[rev-vdW-DF2] LiBiO₂ (lithium bismuth oxide) (P4/nmm): mean electron effective mass = 0.20 m_e
[r2SCAN with HSE06 band edges] SnTiCa₂Si₂O₁₀ (P1̄), Sb on the Sn site (SbSn): zero phonon line (hole capture at charge 0) = 3.87 eV, relaxation energy (hole capture at charge 0) = 0.99 eV, mean phonon energy (hole capture at charge 0) = 83 meV, lower bound on the Huang Rhys factor (hole capture at charge 0) = 11.9, classical barrier to nonradiative capture (hole capture at charge 0) = 2.07 eV, emission peak if radiative (hole capture at charge 0) = 2.87 eV
[HSEsol] InAl₃Te₄ (indium aluminum telluride) (Cm): electronic permittivity = 7.61, lowest optical vibration at Γ = 15 cm⁻¹, highest vibration at Γ, with the longitudinal shift = 441 cm⁻¹
[DFT-r2SCAN] Mg₈Pt₂Ge (magnesium platinum germanide) (C2/m): formation energy = -0.49 eV/atom
[optPBE-vdW] AgBa₂O₂I (R3̄m): volume = 29.3 Å³/atom
[r2SCAN+U] AlFeTeO₆ (P3̄1c): net magnetic moment = 0.00 μB/atom
[DFT-r2SCAN] Na₅Zr₂F₁₃ (sodium zirconium fluoride) (C2/m): strongest infrared line = 459 cm-1, strongest infrared line's intensity = 893 km/mol, total infrared intensity = 4807 km/mol, highest polar longitudinal frequency = 599 cm-1
[mBEEF] Tl5In3Te4 (P3m1): calculated band gap = 0.00 eV
[DFT-PBEsol] BaYCo₂O₅ (barium yttrium cobalt oxide) (P4/mmm), magnetic moments reversed on every other (001) plane: volume = 11.7 Å³/atom; vs experiment: BaYCo2O5 (P4/mmm): volume 12.61 Å³/atom (diffraction)
[rVV10] ZrHf₂Se₂Te₄ (P3m1), neutral Te vacancy (VTe) (site 2 of 4), 36-atom host supercell: density of states within about 0.4 eV of the Fermi level = 0.355 states/eV per atom
[DFT-r2SCAN] Zr₅MnSb₂ (zirconium manganese antimonide) (I4/mcm), 121Sb Mössbauer spectroscopy: isomer shift against InSb (Sb) = 2.15 mm/s, quadrupole coupling (Sb) = 5.13 mm/s, field gradient Vzz (Sb) = 11.7 ×10²¹ V/m², field gradient's asymmetry (Sb) = 0.97
[r2SCAN+rVV10] Tl₃AsS₃ (R3m): mean phonon frequency (Tl) = 44 cm-1, mean phonon frequency (As) = 170 cm-1, mean phonon frequency (S) = 190 cm-1
[DFT-r2SCAN] In₄PSb₃ (R3m), (0001) plane strained biaxially by -3% (remark: without LO-TO splitting): highest zone-center phonon frequency = 304 cm-1
[r2SCAN+D3(BJ)] Ni2S3 (R-3m), at 4.5 GPa: volume = 14.0 Å³/atom
[DFT-r2SCAN] NbO2 (P-1): net magnetic moment = 0.00 μB/atom
[r2SCAN with HSE06 band edges] Y₄GeO₈ (Pnma), native Y interstitial (Yᵢ), Δμ at the growth limit of lowest defect ΔHf (remark: further charges may be stable): formation energy with Fermi level at valence band top (charge +3) = -3.11 eV, formation energy with Fermi level at valence band top (charge +2) = 0.08 eV, formation energy with Fermi level at valence band top (charge +1) = 1.93 eV
[BEEF-vdW] intermetallic YPtAg (Cmcm) (remark: doubtful: it includes the strain energy of another functional's geometry): formation energy = -0.81 eV/atom
[r2SCAN+U] Ba₂VO₄ (barium vanadium oxide) (P2₁/c): net magnetic moment = 0.14 μB/atom
[DFT-r2SCAN] Ca₃IrAl₃Si₂ (calcium iridium aluminum silicide) (P6̄2m): reflectance (450 nm) = 44 %, reflectance (550 nm) = 49 %, reflectance (633 nm) = 47 %, reflectance (650 nm) = 47 %
[r2SCAN+U] CoVO₃ (cobalt vanadium oxide) (P1̄), for T = 600 K: lattice thermal conductivity within one 100 nm grain (a) = 4.1 W/(m K), lattice thermal conductivity within one 100 nm grain (b) = 4.0 W/(m K), lattice thermal conductivity within one 100 nm grain (c) = 3.6 W/(m K)
[r2SCAN+rVV10] Si₂Te₃S (Cm): gap slope with pressure = -310 meV/GPa, calculated gap slope with log volume = 3.16 eV, calculated least direct gap slope with log volume = 2.06 eV, hydrostatic bulk modulus = 10.2 GPa
[DFT-r2SCAN] intermetallic LaPdCuIn (R3m): colour CIELAB (L*) = 72, colour CIELAB (a*) = 5, colour CIELAB (b*) = 5, colour CIELAB (C*) = 7
[DFT-r2SCAN] ScO₃H₃ (R3̄): electron mass (in the ab plane) = 3.0 m_e, electron mass (along c) = 3.1 m_e
[DFT-HSE06] SrEu₂Ti₂O₇ (strontium europium titanium oxide) (I4/mmm): calculated least direct gap = 0.73 eV
[DFT-r2SCAN] Ca₂SrBaSb₂O (I4mm): formation energy = -1.90 eV/atom
[DFT-r2SCAN] intermetallic Sr₂RhIr (Amm2): unscreened plasma energy of free electrons = 3.23 eV, least unscreened plasma energy over polarisations = 2.61 eV, lowest plasmon = 8.82 eV, sunlight absorbed by an opaque piece = 57 %, width of hyperbolic range = 0.00 eV
[DFT-r2SCAN] YHf₂N₃ (yttrium hafnium nitride) (P3̄m1), (101̄1) surface plane: surface energy = 1.99 J/m2
[DFT (LDA)] AlGaTe₂ (aluminum gallium telluride) (Cm): hole mass (harmonic mean over directions) = 0.268 m_e
[r2SCAN+rVV10] HgP₂ (mercury phosphide) (I4₁22): volume = 22.1 Å³/atom
[DFT-HSE06] CdLi₄As₂ (cadmium lithium arsenide) (R3̄m) (remark: doubtful): calculated smallest direct gap = 0.889 eV
[r2SCAN+rVV10] fcc Cu(100)/monoclinic Al₂O₃(100) interface: shortest distance across = 2.48 Å, interface dipole = 0.758 eV
[r2SCAN+D3(BJ)] In₂O₃ (indium oxide) (C2/m): calculated band gap = 1.19 eV; vs experiment: In2O3 (Ia-3): optical gap 3.75 eV (undoped)